CaCoNiGe2 (I-4m2) (-3% biaxial strain in the (001) plane) was studied in LDA, where its theoretical band-gap energy equals 0.0 eV. Li5Sc4TaIr4ZnSn5 (I-4) was studied in r²SCANh, where its theoretical band-gap energy equals 1.2 eV. Within OFR2, Y4LaIn3O12 (P-1) is found to have a theoretical band-gap energy of 2.9 eV. Within r²SCAN+rVV10, RbHI (C2/m) is found to have a theoretical band-gap energy of 4.7 eV. Within HSE06, Mg2TaN3 (Cmc2_1) is found to have a theoretical band-gap energy of 4.2 eV. Within rVV10, C6H3Cl2NO2 (P2_1/m) (at 4 GPa) is found to have a theoretical band-gap energy of 1.6 eV. Within HSEsol, InGa2 (I4/mmm) (+2% uniaxial strain along [100]) is found to have a theoretical band-gap energy of 0.0 eV. Within r²SCAN+rVV10, RbNaTl2Br4 (P2/m) is found to have a theoretical band-gap energy of 3.2 eV. Within r²SCAN+SOC, ZnCuIr4Sn4 (C2/m) is found to have a theoretical band-gap energy of 0.0 eV. Ba3YBi3 (Cmce) was studied in HSE06, where its theoretical band-gap energy equals 1.3 eV. Ba3SiS4O (R3m) (at 1 GPa) was studied in DD-PBE0, where its theoretical band-gap energy equals 4.5 eV. Within HSE06, Rb4BeP2 (R-3m) is found to have a theoretical band-gap energy of 1.6 eV. Within WC, magnesium tetraphosphide (P2_1/c) is found to have a theoretical band-gap energy of 0.5 eV. MgNbIrZn (F-43m) was studied in HSE06, where its theoretical band-gap energy equals 1.3 eV. NaScGe2O6 pyroxene was studied in HSE06, where its theoretical band-gap energy equals 5.6 eV. silver indium tungsten oxide (P2/c) was studied in HSE06, where its theoretical band-gap energy equals 3.5 eV. Experimentally, AgInW2O8 (P2/c) has a band gap of 3.12 eV (nanostructure, UV-vis diffuse reflectance). Within HSE06, RbCuCrCl6 (C2) is found to have a theoretical band-gap energy of 2.9 eV. LaFClI (R3m) (-1.5% biaxial strain in the (0001) plane) was studied in r²SCAN+D3(BJ), where its theoretical band-gap energy equals 3.2 eV. CuCdCr4O8 (I-4m2) was studied in HSE06, where its theoretical band-gap energy equals 2.2 eV. Y(OH)2Cl (P2_1/m) was studied in r²SCAN+rVV10, where its theoretical band-gap energy equals 5.2 eV. Within HSE06, MgZrP2 (R-3m) is found to have a theoretical band-gap energy of 0.0 eV. Within HSE06, LiSrCeCl6 (P-31c) is found to have a theoretical band-gap energy of 4.8 eV. Within HSE06, NaBeCrSe3 (Cmcm) is found to have a theoretical band-gap energy of 1.6 eV. Within HSE12, MgLuAu2Zn2 (P-3m1) is found to have a theoretical band-gap energy of 0.0 eV. tin(IV) oxide (Pmn2_1) was studied in DD-RSH-CAM+SOC, where its theoretical band-gap energy equals 3.4 eV. In experiments on SnO2 (rutile, P42/mnm), the band gap is 3.6 eV (single crystal). CaBiIrO6 (P-31c) was studied in HSE06, where its theoretical band-gap energy equals 0.1 eV. Within r²SCAN+rVV10, Ag3RuI2Cl6 (C2/m) is found to have a theoretical band-gap energy of 0.0 eV. Within HSE06, diindium selenide (Cmcm) (on the lattice of In2Te) is found to have a theoretical band-gap energy of 0.0 eV. Within r2SCAN, BiAuO2 (C2/m) is found to have a theoretical band-gap energy of 1.4 eV. TaPd2Ni (I4/mmm) was studied in PBEsol, where its theoretical band-gap energy equals 0.0 eV. K2LaNb6Cl18 (R-3) was studied in HSE06, where its theoretical band-gap energy equals 0.9 eV. RhAsSe (P2_13) was studied in HSE06, where its theoretical band-gap energy equals 1.6 eV.